DFT results

Compound & Space group & Case & Method & Remark & Result & measured \\
\hline
Ca$_2$GaPt$_2$ & Immm, no. 71 & - & PBEsol & - & density of states within about 0.2 eV of the Fermi level 0.424 states/eV per atom; shear modulus (Hill average) 38.80 GPa; Young's modulus (Hill average) 101.7 GPa; Poisson's ratio (Hill average) 0.310; longitudinal speed of sound in a polycrystal 4.033 km/s; transverse speed of sound in a polycrystal 2.115 km/s & - \\
CuNi$_2$ & I4$_1$/amd, no. 141 & (101) facet, film 10.3 angstroms in thickness & PBEsol & - & density of states within about 0.2 eV of the Fermi level 1.352 states/eV per atom; spin polarisation near the Fermi level -69.61 %; largest spin moment on one atom 0.730 μB & - \\
In$_2$NSc$_6$ & Fm$\bar{3}$m, no. 225 & (111) facet, film 15.4 angstroms in thickness & r²SCAN & - & density of states within about 0.2 eV of the Fermi level 1.028 states/eV per atom & - \\
FeO$_3$Pb & Pm$\bar{3}$m, no. 221 & - & MS-B86bl & - & density of states within about 0.2 eV of the Fermi level 0.209 states/eV per atom; spin polarisation near the Fermi level -20.75 %; largest spin moment on one atom 3.075 μB & FeO3Pb (charge-ordered orthorhombic perovskite superstructure, Cmcm): ordered moment 3.8 μB (for Fe, 2 K, neutron powder diffraction) \\
C$_2$Nb$_2$Zr & Immm, no. 71 & - & MS1 & - & density of states within about 0.2 eV of the Fermi level 0.295 states/eV per atom & - \\
Ag$_2$Au$_2$In & C2/m, no. 12 & - & rMS-RPBEl & - & density of states within about 0.2 eV of the Fermi level 0.278 states/eV per atom & - \\
C$_3$GeSnZr$_3$ & Amm2, no. 38 & fixed GeTa$_3$C$_3$Sn cell & HISS & - & density of states within about 0.2 eV of the Fermi level 0.247 states/eV per atom & - \\
C$_2$GaZnZr$_4$ & P$\bar{6}$m2, no. 187 & (11$\bar{2}$0) facet, film 8.2 angstroms in thickness & HSE06 & - & density of states within about 0.2 eV of the Fermi level 0.495 states/eV per atom & - \\
Ir$_2$VZn & P4/mmm, no. 123 & -2% isotropic strain within the (001) plane & AM05 & - & density of states within about 0.2 eV of the Fermi level 0.793 states/eV per atom; mean Fermi velocity 4.945 10⁵ m/s; energy relative to the unstrained cell 9.132 meV/atom; mean in-plane stress, positive in tension -5.203 GPa & - \\
HgSSnTe & I$\bar{4}$m2, no. 119 & - & PBEsol & - & density of states within about 0.2 eV of the Fermi level 0.293 states/eV per atom & - \\
Co$_2$GeNiSi & P$\bar{6}$m2, no. 187 & - & HSE06 & - & density of states within about 0.2 eV of the Fermi level 0.402 states/eV per atom; shear modulus (Hill average) 74.76 GPa; Young's modulus (Hill average) 200.0 GPa; elastic constant C11 309.6 GPa; elastic constant C12 226.5 GPa; elastic constant C13 99.94 GPa & - \\
ZrPt2Se3Te3 & P3m1 & - & rev-vdW-DF2 & - & density of states within about 0.2 eV of the Fermi level 0.270 states/eV per atom & - \\
N$_3$Sc$_2$Ti & I4/mmm, no. 139 & - & PBEsol & - & density of states within about 0.2 eV of the Fermi level 0.215 states/eV per atom; shear modulus (Hill average) 184.7 GPa; Young's modulus (Hill average) 439.9 GPa; elastic constant C11 477.6 GPa; elastic constant C12 124.1 GPa; elastic constant C13 107.5 GPa & - \\
BaPdGe2 & R-3m & - & r²SCAN+SOC & - & density of states within about 0.2 eV of the Fermi level 0.340 states/eV per atom; mean Fermi velocity 5.778 10⁵ m/s & - \\
Al$_3$Ru$_4$W & I4/mmm, no. 139 & ε = -2.25% along [100], all other strain components zero & MS-PBEl & - & density of states within about 0.2 eV of the Fermi level 0.293 states/eV per atom & - \\
platinum (Pt) & R$\bar{3}$m, no. 166 & - & r²SCAN & - & density of states within about 0.2 eV of the Fermi level 1.685 states/eV per atom; mean Fermi velocity 3.840 10⁵ m/s & - \\
Co$_2$Ge$_3$ & C2/c, no. 15 & (010) facet, film 9.9 angstroms in thickness & BEEF-vdW & - & density of states within about 0.2 eV of the Fermi level 0.471 states/eV per atom & - \\
Zr3SiSe & Cmcm & +1.6% biaxial strain in the (001) plane & LDA & - & density of states within about 0.2 eV of the Fermi level 0.707 states/eV per atom & - \\
In2AlNSb2 & I-4m2 & - & r²SCAN & - & density of states within about 0.2 eV of the Fermi level 0.184 states/eV per atom & - \\
IrNi$_7$ & Fm$\bar{3}$m, no. 225 & - & HSE06 & - & density of states within about 0.2 eV of the Fermi level 0.361 states/eV per atom; spin polarisation near the Fermi level -34.90 %; shear modulus (Hill average) 65.19 GPa; Young's modulus (Hill average) 173.8 GPa; elastic constant C11 218.1 GPa; elastic constant C12 151.7 GPa & - \\
Au$_2$CuSn & R3m, no. 160 & -0.5% isotropic strain within the (10$\bar{1}$0) plane & HSE06 & - & density of states within about 0.2 eV of the Fermi level 0.268 states/eV per atom; mean Fermi velocity 11.81 10⁵ m/s; energy relative to the unstrained cell -1.010 meV/atom; mean in-plane stress, positive in tension -0.013 GPa & - \\
C$_2$PSeTi$_4$ & P$\bar{6}$m2, no. 187 & (11$\bar{2}$0) facet, film 6.4 angstroms in thickness & HSE06 & - & density of states within about 0.2 eV of the Fermi level 0.339 states/eV per atom & - \\
NiSn & P63/mmc & on the lattice of IrSn & optB88-vdW & - & density of states within about 0.2 eV of the Fermi level 0.744 states/eV per atom; largest spin moment on one atom 0.000 μB & - \\
CrRuV$_6$ & Cmmm, no. 65 & under 5 GPa & r²SCAN & - & density of states within about 0.2 eV of the Fermi level 1.055 states/eV per atom & - \\
Pd$_3$PtW$_2$ & Pmm2, no. 25 & fixed Nb$_2$PtPd$_3$ cell & r²SCAN & - & density of states within about 0.2 eV of the Fermi level 0.556 states/eV per atom & - \\
HfPtSi & P6$_3$mc, no. 186 & - & PBEsol & - & density of states within about 0.2 eV of the Fermi level 0.224 states/eV per atom; shear modulus (Hill average) 78.60 GPa; Young's modulus (Hill average) 205.4 GPa; elastic constant C11 300.4 GPa; elastic constant C12 158.7 GPa; elastic constant C13 118.0 GPa & - \\
cobalt monogermanide (CoGe) & P6$_3$/mmc, no. 194 & initialized in the wurtzite phase & PBEsol & - & density of states within about 0.2 eV of the Fermi level 0.960 states/eV per atom; mean Fermi velocity 3.152 10⁵ m/s; energy relative to the C2/m structure 528.9 meV/atom & - \\
ordered CdPbSb$_{1.5}$P$_{0.5}$ & C2, no. 5 & - & LDA & - & density of states within about 0.2 eV of the Fermi level 0.097 states/eV per atom & - \\
BaSr3Co2Pd2N2 & Fmmm & -0.5% biaxial strain in the (010) plane & SCAN+rVV10 & - & density of states within about 0.2 eV of the Fermi level 0.387 states/eV per atom & - \\
CuIn$_5$ & P4/mmm, no. 123 & - & r²SCAN+SOC & doubtful & density of states within about 0.2 eV of the Fermi level 0.437 states/eV per atom & - \\
AlMoV$_4$ & P4/mmm, no. 123 & - & PBEsol & - & density of states within about 0.2 eV of the Fermi level 0.806 states/eV per atom; shear modulus (Hill average) 58.19 GPa; Young's modulus (Hill average) 158.3 GPa; elastic constant C11 301.1 GPa; elastic constant C12 146.2 GPa; elastic constant C13 133.9 GPa & - \\
Al$_2$CaRh$_2$ & P4/mbm, no. 127 & (100) facet, film 7.4 angstroms in thickness & PBEsol & - & density of states within about 0.2 eV of the Fermi level 0.465 states/eV per atom & - \\